First-principles data

HSE06 hybrid DFT gives TaNb2Pt3 [P4/mmm] a density of states within about 0.2 eV of the Fermi level of 0.431 states/eV per atom.

r2SCAN meta-GGA gives MgNi3S4 [P-43m] (on the lattice of MnNi3S4) a density of states within about 0.2 eV of the Fermi level of 0.768 states/eV per atom.

r2SCAN meta-GGA predicts that BaSbAs [Amm2] (under an applied pressure of 1.5 GPa) (remark: doubtful) has a density of states within about 0.2 eV of the Fermi level of 0.268 states/eV per atom.

DFT (PBEsol) predicts that Pd2Si (dipalladium silicide) [Fm-3m] has a density of states within about 0.2 eV of the Fermi level of 0.579 states/eV per atom, a mean Fermi velocity of 5.594 10⁵ m/s, a Drude plasma energy (mean over directions) of 6.773 eV, a resistivity times mean free path, ρλ (mean over directions) of 7.985 10⁻¹⁶ Ω m² and an energy relative to the P-62m structure of 98.83 meV/atom. In experiments on Pd2Si (P-62m), the plasma energy is 2.8 eV (Drude fit to optical constants).

DFT-LDA gives a free-standing 2D crystal of Ni3GaTe2 (180°-twisted bilayer, Te-on-Ni stacking) a density of states within about 0.2 eV of the Fermi level of 0.614 states/eV per atom and a binding energy of the two layers of 0.268 J/m².

PBEsol+SOC gives CrCo2Sn [Fm-3m] a density of states within about 0.2 eV of the Fermi level of 0.641 states/eV per atom, a largest spin moment on one atom of 2.233 μB and a largest orbital moment on one atom, in size of 0.029 μB.

DFT (PBEsol) predicts that Ti4AgZn [P4/mmm] has a density of states within about 0.2 eV of the Fermi level of 0.778 states/eV per atom, a shear modulus (Hill average) of 53.85 GPa, a Young's modulus (Hill average) of 141.2 GPa, an elastic constant C11 of 198.6 GPa, an elastic constant C12 of 57.71 GPa and an elastic constant C13 of 115.4 GPa.

DFT-LDA gives Pd3TeSSe4 [P3m1] a density of states within about 0.2 eV of the Fermi level of 0.446 states/eV per atom.

rev-vdW-DF2 predicts that W2HfS2Se4 [P3m1] has a density of states within about 0.2 eV of the Fermi level of 0.157 states/eV per atom.

DFT (PBEsol) predicts that TiIrRhAl6 [P4mm] has a density of states within about 0.2 eV of the Fermi level of 0.557 states/eV per atom.

HSE06 hybrid DFT predicts that HfNi2Al5 [I4/mmm] (-1.5% (001) biaxial strain) has a density of states within about 0.2 eV of the Fermi level of 0.210 states/eV per atom.

r2SCAN meta-GGA predicts that the (10-10) surface plane of NiAs-type nickel polonide (14.4 Å thick film) has a density of states within about 0.2 eV of the Fermi level of 0.639 states/eV per atom.

MS2 predicts that BP [P-6m2] has a density of states within about 0.2 eV of the Fermi level of 0.283 states/eV per atom, a mean Fermi velocity of 14.93 10⁵ m/s and an energy relative to the zinc blende structure of 1547 meV/atom.

DFT-LDA gives Mo2GaC MAX phase (uniaxial [0001] strain of -1.6%) a density of states within about 0.2 eV of the Fermi level of 0.572 states/eV per atom.

DFT-LDA gives PbGe2Si7 [R3m] a density of states within about 0.2 eV of the Fermi level of 0.111 states/eV per atom.

optB88-vdW gives NbRh [P4/mmm] (+3.6% shear deformation between [100] and [001]) a density of states within about 0.2 eV of the Fermi level of 0.855 states/eV per atom, a mean Fermi velocity of 5.887 10⁵ m/s, an energy relative to the unstrained cell of 6.413 meV/atom and a shear stress of 3.634 GPa.